Simulation summary

r²SCAN gives tetragonal HfFe<sub>4</sub>Al<sub>8</sub> (I4/mmm, no. 139) an isochoric heat capacity (50 K) of 35 J/(mol K), an isochoric heat capacity (100 K) of 127 J/(mol K), an isochoric heat capacity (200 K) of 242 J/(mol K), an isochoric heat capacity (298 K) of 282 J/(mol K), an isochoric heat capacity (600 K) of 313 J/(mol K) and an isochoric heat capacity (1000 K) of 320 J/(mol K).

r²SCAN predicts that tetragonal Ti<sub>3</sub>PdIn<sub>4</sub> (P4/mmm, no. 123) has an energy above hull of 27 meV/atom, a cohesive energy of 3.80 eV/atom, a states at Fermi level of 0.55 per eV per atom, an unenhanced Sommerfeld coefficient of 10.40 mJ/(mol K²) and a density of 7.85 g/cm³.

r²SCAN gives tetragonal Y<sub>2</sub>Ni<sub>4</sub>GaSn<sub>3</sub> (P-4m2, no. 115) an energy above hull of 24 meV/atom, a cohesive energy of 4.48 eV/atom, a states at Fermi level of 0.59 per eV per atom, an unenhanced Sommerfeld coefficient of 13.9 mJ/(mol K²), a density of 7.61 g/cm³ and a formation energy with spin-orbit coupling of -0.530 eV/atom.

PBEsol+DMFT predicts that MnP-type PdSn has an electronic heat capacity coefficient γ of 1.108 mJ/(mol K²).

r²SCAN+rVV10 predicts that triclinic AgAu<sub>2</sub>F<sub>12</sub> (P-1, no. 2) has an isochoric heat capacity (50 K) of 84 J/(mol K), an isochoric heat capacity (100 K) of 165 J/(mol K), an isochoric heat capacity (200 K) of 260 J/(mol K), an isochoric heat capacity (298 K) of 306 J/(mol K), an isochoric heat capacity (600 K) of 352 J/(mol K) and an isochoric heat capacity (1000 K) of 366 J/(mol K).

r²SCAN predicts that cubic TaVWMo (F-43m, no. 216) has an energy above hull of 67 meV/atom, a cohesive energy of 6.65 eV/atom, a states at Fermi level of 0.85 per eV per atom, an unenhanced Sommerfeld coefficient of 8.04 mJ/(mol K²), a density of 13.63 g/cm³ and a formation energy with spin-orbit coupling of -0.091 eV/atom.

r²SCAN predicts that cubic La<sub>2</sub>InGa (Fm-3m, no. 225) has an energy above hull of 68 meV/atom, a cohesive energy of 3.88 eV/atom, a states at Fermi level of 0.43 per eV per atom, an unenhanced Sommerfeld coefficient of 4.08 mJ/(mol K²) and a density of 6.61 g/cm³.

r²SCAN predicts that cubic Ti<sub>4</sub>CN<sub>3</sub> (Pm-3m, no. 221) has an energy above hull of 5 meV/atom, a cohesive energy of 6.82 eV/atom, a states at Fermi level of 0.36 per eV per atom, an unenhanced Sommerfeld coefficient of 6.80 mJ/(mol K²) and a density of 5.30 g/cm³.

r²SCAN+rVV10 predicts that hexagonal Ni<sub>3</sub>GaTe<sub>2</sub> (P6<sub>3</sub>/mmc, no. 194) has an energy above hull of 0.0 meV/atom, a cohesive energy of 4.11 eV/atom, a states at Fermi level of 0.61 per eV per atom, an unenhanced Sommerfeld coefficient of 8.64 mJ/(mol K²), a density of 7.68 g/cm³ and a formation energy with spin-orbit coupling of -0.306 eV/atom.

r²SCAN predicts that tetragonal Y<sub>4</sub>FeB<sub>14</sub> (P4/mnc, no. 128) has an energy above hull of 0.0 meV/atom, a cohesive energy of 6.32 eV/atom, a states at Fermi level of 0.19 per eV per atom, an unenhanced Sommerfeld coefficient of 8.7 mJ/(mol K²) and a density of 4.76 g/cm³.

r²SCAN predicts that orthorhombic Ti<sub>2</sub>Ga<sub>3</sub>Al (Cmmm, no. 65) has an energy above hull of 5 meV/atom, a cohesive energy of 4.06 eV/atom, a states at Fermi level of 0.36 per eV per atom, an unenhanced Sommerfeld coefficient of 5.04 mJ/(mol K²) and a density of 5.96 g/cm³.

r²SCAN, harmonic predicts that perovskite SrBiO<sub>3</sub> has a vibrational entropy at 298 K by r2SCAN of 139.0 J/(mol K), a highest phonon at Γ without the LO shift by r2SCAN of 559 cm⁻¹, a most imaginary phonon (negative, or 0 if there is none) by r2SCAN of 0 cm⁻¹, a lowest optical phonon at Γ (negative if imaginary) by r2SCAN of 60 cm⁻¹, a mean phonon frequency by r2SCAN of 245 cm⁻¹ and a zero-point energy by r2SCAN of 45.6 meV per atom.

PBEsol+DMFT gives tetragonal Ni<sub>2</sub>RhAl (P4/mmm, no. 123) (on the lattice of Pt2RhAl) an electronic heat capacity coefficient γ of 38.084 mJ/(mol K²).

PBEsol+DMFT gives orthorhombic manganese monophosphide (MnP) (Cmcm, no. 63) an electronic heat capacity coefficient γ of 4.680 mJ/(mol K²). In experiments on MnP (Pnma), the Sommerfeld coefficient is 8.3 mJ/(mol K²) (roughly).

r²SCAN predicts that tetragonal BaFe<sub>2</sub>P<sub>4</sub> (I4/mmm, no. 139) has an energy above hull of 118 meV/atom, a cohesive energy of 4.13 eV/atom, a states at Fermi level of 0.66 per eV per atom, an unenhanced Sommerfeld coefficient of 10.85 mJ/(mol K²) and a density of 4.97 g/cm³.

r²SCAN predicts that wolframite-type gallium orthotantalate (GaTaO4) (P2/c, no. 13) has a vibrational entropy (50 K) of 5.4 J/(mol K), a vibrational entropy (100 K) of 22.2 J/(mol K), a vibrational entropy (200 K) of 65.4 J/(mol K), a vibrational entropy (298 K) of 104.4 J/(mol K), a vibrational entropy (600 K) of 192.6 J/(mol K) and a vibrational entropy (1000 K) of 264.6 J/(mol K).

PBEsol+DMFT gives monoclinic NiAuTe<sub>4</sub> (P2/m, no. 10) an electronic heat capacity coefficient γ of 9.324 mJ/(mol K²).

r²SCAN gives triclinic Cu<sub>3</sub>Au<sub>3</sub>Zn<sub>8</sub> (P-1, no. 2) an energy above hull of 107 meV/atom, a cohesive energy of 2.47 eV/atom, a states at Fermi level of 0.26 per eV per atom, an unenhanced Sommerfeld coefficient of 8.7 mJ/(mol K²), a density of 10.34 g/cm³ and a formation energy with spin-orbit coupling of -0.071 eV/atom.

r²SCAN gives monoclinic La<sub>3</sub>ONS<sub>2</sub> (C2/m, no. 12) an isochoric heat capacity (50 K) of 40.6 J/(mol K), an isochoric heat capacity (100 K) of 92.4 J/(mol K), an isochoric heat capacity (200 K) of 139.3 J/(mol K), an isochoric heat capacity (298 K) of 156.1 J/(mol K), an isochoric heat capacity (600 K) of 169.4 J/(mol K) and an isochoric heat capacity (1000 K) of 172.9 J/(mol K).

PBEsol+DMFT gives monoclinic iron sesquisulfide (Fe<sub>2</sub>S<sub>3</sub>) (P2<sub>1</sub>/m, no. 11) an electronic heat capacity coefficient γ of 16.460 mJ/(mol K²).

r²SCAN gives hexagonal Er<sub>3</sub>NiAl<sub>3</sub>Ge<sub>2</sub> (P-62m, no. 189) an energy above hull of 0.0 meV/atom, a states at Fermi level of 0.42 per eV per atom, an unenhanced Sommerfeld coefficient of 8.82 mJ/(mol K²) and a density of 7.78 g/cm³.

PBEsol+DMFT predicts that rhombohedral Lu<sub>3</sub>CoO (R-3c, no. 167) has an electronic heat capacity coefficient γ of 12.895 mJ/(mol K²).

PBEsol+DMFT gives cubic TiMo<sub>3</sub> (Fm-3m, no. 225) an electronic heat capacity coefficient γ of 8.476 mJ/(mol K²).

r²SCAN gives monoclinic Sr<sub>2</sub>Pt<sub>2</sub>In (C2/c, no. 15) an energy above hull of 0.0 meV/atom, a cohesive energy of 4.39 eV/atom, a states at Fermi level of 0.35 per eV per atom, an unenhanced Sommerfeld coefficient of 4.10 mJ/(mol K²), a density of 8.97 g/cm³ and a formation energy with spin-orbit coupling of -0.886 eV/atom.

r²SCAN predicts that tetragonal MnAg<sub>3</sub>Zn<sub>4</sub> (P4/mmm, no. 123) has an energy above hull of 24 meV/atom, a cohesive energy of 2.26 eV/atom, a states at Fermi level of 0.30 per eV per atom, an unenhanced Sommerfeld coefficient of 5.68 mJ/(mol K²) and a density of 8.70 g/cm³.

r²SCAN+rVV10 predicts that monoclinic BaN (C2/m, no. 12) has a vibrational entropy (50 K) of 10.6 J/(mol K), a vibrational entropy (100 K) of 26.6 J/(mol K), a vibrational entropy (200 K) of 51.8 J/(mol K), a vibrational entropy (298 K) of 69.0 J/(mol K), a vibrational entropy (600 K) of 101.4 J/(mol K) and a vibrational entropy (1000 K) of 126.2 J/(mol K).

r²SCAN predicts that Cu6InO8Cl (Fm-3m) has an energy above hull of 0.0 meV/atom, a cohesive energy of 4.08 eV/atom, a states at Fermi level of 0.14 per eV per atom, an unenhanced Sommerfeld coefficient of 5.1 mJ/(mol K²) and a density of 5.81 g/cm³.

PBEsol+DMFT predicts that Zr4Ru (R-3m) has an electronic heat capacity coefficient γ of 10.675 mJ/(mol K²).

PBEsol+DMFT predicts that Cr2Al9 (P21/c) has an electronic heat capacity coefficient γ of 26.69 mJ/(mol K²).

PBEsol predicts that tetragonal zirconium orthogermanate (ZrGeO<sub>4</sub>) (I4<sub>1</sub>/amd, no. 141) has a mean linear thermal expansion coefficient at 300 K of 2.405 10⁻⁶/K, a mean Grüneisen parameter at 300 K of 0.562, a heat capacity at constant pressure at 300 K of 110.28 J/(mol K) and an entropy at 298.15 K of 105.66 J/(mol K).

PBEsol+DMFT predicts that orthorhombic Ni<sub>2</sub>Te (Cmcm, no. 63) (+1.5% biaxial strain in the (010) plane, other dimensions held) has an electronic heat capacity coefficient γ of 12.189 mJ/(mol K²).

PBEsol+DMFT gives V2S5 (P21/m) (-0.5% uniaxial strain along [010]) an electronic heat capacity coefficient γ of 1.344 mJ/(mol K²).